Calculated properties

hollandite KV4O8 (001), KV4O8-terminated, with KV4O8 beneath by r²SCAN -> isotropic part of the surface stress tensor (positive for tension) -1.0 N/m
ordered InTe0.5S0.5 (R3m, no. 160) by PET-MAD-S 1.6 (machine-learned potential) -> lowest Γ-point phonon frequency excluding acoustic modes (imaginary reported as negative) 50.95 cm⁻¹
MnSiF6 (P21/c) by r2SCAN + SOC -> magnetic anisotropy constant K 0.0096 MJ/m³, magnetic anisotropy energy (MAE) 0.0059 meV per magnetic atom
Ag2GaCrF8 (Cmmm) by r2SCAN+U -> θ_CW -0.15 K
Cu2BeSnS4 (I-42m, no. 121) by HSE06 -> computed smallest direct gap 1.16 eV, computed band gap in the presence of spin-orbit coupling 1.15 eV, computed lowest direct bandgap including spin-orbit interaction 1.15 eV
AlSb0.745P0.255 (F-43m), random alloy by HSE06 -> computed band gap in the presence of spin-orbit coupling 1.49 eV, computed band-gap bowing 1.46 eV
β-Ga2O3/β-(AlxGa1−x)2O3 (x = 0.375) grown on β-Al0.75Ga1.25O3(−201) by a dielectric-dependent hybrid + SOC (remark: this method failed a lab check: barrier for holes) -> valence band offset of β-Ga2O3 with respect to β-Al0.75Ga1.25O3 0.139 eV
ZrIr3B4 (P63/m) by r²SCAN -> density of states at the Fermi energy 0.32 per eV per atom
3R-MoSe2 (R3m), +0.75% uniaxial strain along [11-20] by r2SCAN+D3(BJ) (remark: without LO-TO splitting) -> highest optical phonon frequency at Γ 353 cm⁻¹ [measured: MoSe2 (2H, P63/mmc): highest zone-centre phonon = 353 cm⁻¹ (few layers, film, 2 layers, 300 K, confocal Raman)]
TlCrO4Br (C2/m, no. 12) by r²SCAN -> Br 4p electron count per atom (filled states) 5.2, occupied Br 4p band center relative to the valence band maximum -1.38 eV, O 2p electron count per atom (filled states) 4.7, occupied O 2p band center relative to the valence band maximum -2.40 eV
RbLiCdSe2 (I-4m2, no. 119) by r2SCAN+rVV10 -> computed smallest direct gap 2.04 eV
Na3(SeO4)F (P-43m, no. 215) by r²SCAN -> EFG asymmetry parameter η at the O site 0.00, unsigned quadrupole coupling constant (QCC) of O 10.2 MHz, highest nuclear quadrupole resonance frequency of oxygen 3.06 MHz, EFG V_zz (F) 0.00 ×10²¹ V/m²